NaTlIn₂Br₄ (P2/m, no. 10) by r2SCAN+rVV10 shifted to the HSE06 gap → static index of refraction (electronic only) 2.23, high-frequency dielectric constant 4.97, refractive index at 589 nm 2.47, long-wavelength refractive-index anisotropy 0.031, optical birefringence at 589 nm 0.029, photon energy at which the direct absorption coefficient reaches 1 μm⁻¹ 2.01 eV
K₄AsH (C2/c, no. 15) by r2SCAN+rVV10 shifted to the HSE06 gap → static index of refraction (electronic only) 2.37, high-frequency dielectric constant 5.63, refractive index at 589 nm 2.18, long-wavelength refractive-index anisotropy 0.216, optical birefringence at 589 nm 0.428, photon energy at which the direct absorption coefficient reaches 1 μm⁻¹ 1.21 eV
Cs3LaSm2Te6 (C2/m) by r2SCAN+rVV10 shifted to the HSE06 gap → static index of refraction (electronic only) 2.45, high-frequency dielectric constant 6.02, refractive index at 589 nm 2.76, long-wavelength refractive-index anisotropy 0.121, optical birefringence at 589 nm 0.226, photon energy at which the direct absorption coefficient reaches 1 μm⁻¹ 2.65 eV
RhI₃ (R3̄, no. 148) by r2SCAN+rVV10 shifted to the HSE06 gap → static index of refraction (electronic only) 2.87, high-frequency dielectric constant 8.26, refractive index at 589 nm 3.74, long-wavelength refractive-index anisotropy 0.189, optical birefringence at 589 nm 0.356, photon energy at which the direct absorption coefficient reaches 1 μm⁻¹ 2.14 eV
RbCoCl₃ (P6₃/mmc, no. 194) by r2SCAN+U+rVV10 shifted to the HSE06 gap → static index of refraction (electronic only) 1.74, high-frequency dielectric constant 3.02, refractive index at 589 nm 1.76, long-wavelength refractive-index anisotropy 0.025, optical birefringence at 589 nm 0.026, reciprocal dispersive power 41 [measured: refractive index = 1.668 (at 589 nm, in the basal plane, grain immersion in white light)]
CoPa2S6 (P21/c) by r2SCAN shifted to the HSE06 gap → static index of refraction (electronic only) 3.74, high-frequency dielectric constant 14.0, refractive index at 589 nm 3.97, long-wavelength refractive-index anisotropy 0.220, optical birefringence at 589 nm 0.178, photon energy at which the direct absorption coefficient reaches 1 μm⁻¹ 1.23 eV
InPO₄ (I4₁/amd, no. 141) by r2SCAN shifted to the HSE06 gap → static index of refraction (electronic only) 1.76, high-frequency dielectric constant 3.08, refractive index at 589 nm 1.77, long-wavelength refractive-index anisotropy 0.054, optical birefringence at 589 nm 0.054, reciprocal dispersive power 66 [measured: InPO4 (orthorhombic, Cmcm): refractive index = 1.623 (greatest principal value)]
C11H15CrN2O10 (C2/c) by r2SCAN+rVV10 shifted to the HSE06 gap → static index of refraction (electronic only) 1.71, high-frequency dielectric constant 2.93, refractive index at 589 nm 1.75, long-wavelength refractive-index anisotropy 0.422, optical birefringence at 589 nm 0.477, reciprocal dispersive power 25
Rb4HgP2S8 (P-1) by r2SCAN+rVV10 shifted to the HSE06 gap → static index of refraction (electronic only) 2.05, high-frequency dielectric constant 4.22, refractive index at 589 nm 2.14, long-wavelength refractive-index anisotropy 0.179, optical birefringence at 589 nm 0.219, reciprocal dispersive power 17
Na2CdPt2O6 (C2/m) by r2SCAN shifted to the HSE06 gap → static index of refraction (electronic only) 2.21, high-frequency dielectric constant 4.89, refractive index at 589 nm 2.31, long-wavelength refractive-index anisotropy 0.294, optical birefringence at 589 nm 0.347, reciprocal dispersive power 16
C₁₁H₉N₃O (P1̄, no. 2) by r2SCAN+rVV10 shifted to the HSE06 gap → static index of refraction (electronic only) 1.86, high-frequency dielectric constant 3.47, refractive index at 589 nm 1.94, long-wavelength refractive-index anisotropy 0.555, optical birefringence at 589 nm 0.655, reciprocal dispersive power 15
CaCuTi(PO₄)₃ (R3c, no. 161) by r2SCAN shifted to the HSE06 gap → static index of refraction (electronic only) 2.02, high-frequency dielectric constant 4.08, refractive index at 589 nm 2.41, long-wavelength refractive-index anisotropy 0.031, optical birefringence at 589 nm 0.060, photon energy at which the direct absorption coefficient reaches 1 μm⁻¹ 2.36 eV
Rb₃TaTe₂S₂ (Fmm2, no. 42) by r2SCAN+rVV10 shifted to the HSE06 gap → static index of refraction (electronic only) 2.13, high-frequency dielectric constant 4.52, refractive index at 589 nm 2.31, long-wavelength refractive-index anisotropy 0.133, optical birefringence at 589 nm 0.275, photon energy at which the direct absorption coefficient reaches 1 μm⁻¹ 2.54 eV
MgFe₄(PO₄)₄ (P1, no. 1) by r2SCAN+U shifted to the HSE06 gap → static index of refraction (electronic only) 1.70, high-frequency dielectric constant 2.88, refractive index at 589 nm 1.70, long-wavelength refractive-index anisotropy 0.035, optical birefringence at 589 nm 0.095, photon energy at which the direct absorption coefficient reaches 1 μm⁻¹ 2.01 eV
C₁₃H₁₁N₃O₃S (C2, no. 5) by r2SCAN+rVV10 shifted to the HSE06 gap → static index of refraction (electronic only) 1.94, high-frequency dielectric constant 3.76, refractive index at 589 nm 2.17, long-wavelength refractive-index anisotropy 0.399, optical birefringence at 589 nm 0.669, photon energy at which the direct absorption coefficient reaches 1 μm⁻¹ 2.49 eV
Rb₃Li₂HgF₉ (P3̄m1, no. 164) by r2SCAN shifted to the HSE06 gap → static index of refraction (electronic only) 1.84, high-frequency dielectric constant 3.40, refractive index at 589 nm 2.22, long-wavelength refractive-index anisotropy 0.157, optical birefringence at 589 nm 0.096, photon energy at which the direct absorption coefficient reaches 1 μm⁻¹ 1.59 eV